| crystal | space group | system | method | remark | result | expt. |
|---|---|---|---|---|---|---|
| beta-Ag₂Te | P2₁/c | - | r2SCAN+rVV10 | - | volume per atom 23.1 Å³/atom | volume 22.58 Å³/atom (295 K, diffraction) |
| SnK₂F₆ | Fm3̄m | - | PBE0 | - | volume per atom 17.8 Å³/atom | - |
| HgB3O5 | P-1 | - | r²SCAN | - | ΔHf -2.15 eV/atom | - |
| rhombohedral perovskite CoLaO₃ | - | - | r²SCAN | - | net spin moment 0.00 μB per atom | CoLaO3 (perovskite, pseudocubic): saturation moment per atom 0.7 μB (10 K, per Co, at 25 kOe in plane; epitaxial film, tensile-strained on SrTiO3/Si(100), SQUID magnetometry) |
| BN | P-6m2 | +3% biaxial strain in the (0001) plane, other dimensions held | LDA | - | E_strain 50.80 meV/atom; mean biaxial stress (tension positive) 30.20 GPa | - |
| OsCa₃KO₆ | R3̄c | - | r2SCAN with spin-orbit coupling, self-consistent | - | self-consistent r2SCAN magnetocrystalline anisotropy constant K 12.55 MJ/m³; self-consistent r2SCAN magnetic anisotropy energy per magnetic atom 11.482 meV | - |
| GaMn₂S₄ | Fd3̄m | - | r²SCAN | - | largest site-resolved magnetic moment 4.10 μB; saturation magnetization 0.79 T; magnitude of the spin polarisation of the Fermi-level density of states 93 %; magnetic energy difference ΔE = E_other − EFM (lowest-energy other order) 25 meV per magnetic atom | - |
| TaP | I4₁md | P = 4 GPa | PET-OMAD-S (machine-learned potential) | - | volume per atom 15.2 Å³/atom | - |
| cubic BAs | F-43m | -1.5% uniaxial strain along [110] | HSE06@PBE | - | calculated Eg^dir 3.852 eV | unstrained BAs (zinc blende, F-43m): smallest direct gap 4.12 eV (300 K, spectroscopic ellipsometry) |
| Ti2Ga3 | P4/m | - | r2SCAN+rVV10 | - | transport spin polarization (negative if minority spins dominate) 0.0 %; rms Fermi velocity 3.89 10⁵ m/s; ħω_p (minimum over directions) 2.95 eV; ρ0λ 15.7 10⁻¹⁶ Ω m²; ρλ along the best axis 14.4 10⁻¹⁶ Ω m²; resistivity × electron MFP, worst axis 19.3 10⁻¹⁶ Ω m² | - |
| NaRb₃CsI₃ | Pm3̄m | - | r2SCAN+rVV10 | - | volume per atom 54.9 Å³/atom | - |
| B2 GaCo | Pm3̄m | - | r²SCAN | - | electron-phonon resistivity at 300 K 6.6 μΩ·cm | - |
| Ca2NiCu3Si4 | P-4m2 | - | r²SCAN | - | ΔHf -0.48 eV/atom | - |
| Sr₃KF₆ | R3̄m | - | r2SCAN, from the optical spectrum | - | plasma frequency ωp of the free electrons 2.00 eV | - |
| Lu2MnCrO7 | Imma | - | r2SCAN+U | - | calculated Eg (direct) 0.61 eV | - |
| PtV₂ | P6̄2m | - | GGA-PBE | - | volume per atom 14.4 Å³/atom | - |
| InI | F4̄3m | - | GGA-PBEsol | - | relative energy vs. the Cmcm polymorph 207.8 meV/atom | - |
| NiPS | P4₁2₁2 | - | r²SCAN | - | theoretical density 4.21 g/cc; energy relative to the most stable decomposition products 46 meV/atom; crystal binding energy relative to isolated atoms 4.07 eV/atom | - |
| YAgCs₂Br₆ | Fm3̄m | - | HSE | - | calculated Eg (direct) 5.08 eV | - |
| K₁₆Si₇O₁₂ | P4̄3n | - | r²SCAN | - | volume per atom 19.6 Å³/atom | - |
| CsMoO2(PO4) | Fddd | - | r²SCAN | - | calculated Eg (direct) 3.19 eV | - |
| ZrCdO₃ | R3̄ | - | LDA | - | lowest zone-centre optic mode frequency (negative when imaginary) 115.8 1/cm | - |
| NiCsO₂ | I4̄2d | - | r2SCAN+U | - | theoretical density 5.27 g/cc | - |
| Li2PdAg2 | I4/mmm | - | r²SCAN | - | volume per atom 14.7 Å³/atom | - |
| CrB-type YCo | Cmcm | - | PBEsol+DMFT at 600 K with a fixed double counting | - | magnetic-ion contribution to the states at the poorer edge of the DMFT gap (0 if there is no gap or a wide band sets it) 0.0 % | - |
| U₂RbO₆ | Cmcm | - | r²SCAN | - | theoretical density 6.55 g/cc; energy relative to the most stable decomposition products 30 meV/atom; crystal binding energy relative to isolated atoms 6.40 eV/atom | - |
| cubic TiCs₂I₆ | - | temperature: 300, carriers: electrons, doping: 19 | r²SCAN | - | electron DP constant 0.2 eV; high-frequency dielectric constant ε∞ used in the AMSET calculation 4.6; ε_static as supplied to AMSET 8.8; effective PO phonon energy ħω_PO 15 meV; AMSET input longitudinal modulus 17 GPa | - |
| ReB2-type OsB₂ | - | - | GGA-PBE | - | lowest zone-centre optic mode frequency (negative when imaginary) 128.3 1/cm | - |
| TiSiC₂ | P3m1 | - | LDA | doubtful | average electron effective mass 0.28 mₑ | - |
| GaTeI | Pnnm | - | r2SCAN+rVV10 | - | largest principal effective mass of holes 38.79 mₑ; vertical energy spacing from the valence band edge to the next band below 0.01 eV; minimum energy separation to the next conduction band for states near the CBM 0.00 eV; minimum energy spacing between the highest and second-highest valence bands near the band edge 0.00 eV; avg. intralayer hole eff. mass 0.60 mₑ | - |
| Be₃CuMgLi | R3m | - | r²SCAN | - | volume per atom 11.5 Å³/atom | - |
| corundum-type V₂O₃ | - | - | r2SCAN+rVV10 | - | theoretical density 5.07 g/cc; energy relative to the most stable decomposition products -44 meV/atom; crystal binding energy relative to isolated atoms 6.39 eV/atom | density 4.87 g/cm³ (293 K), cohesive energy 6.21 eV per atom (heats of formation) |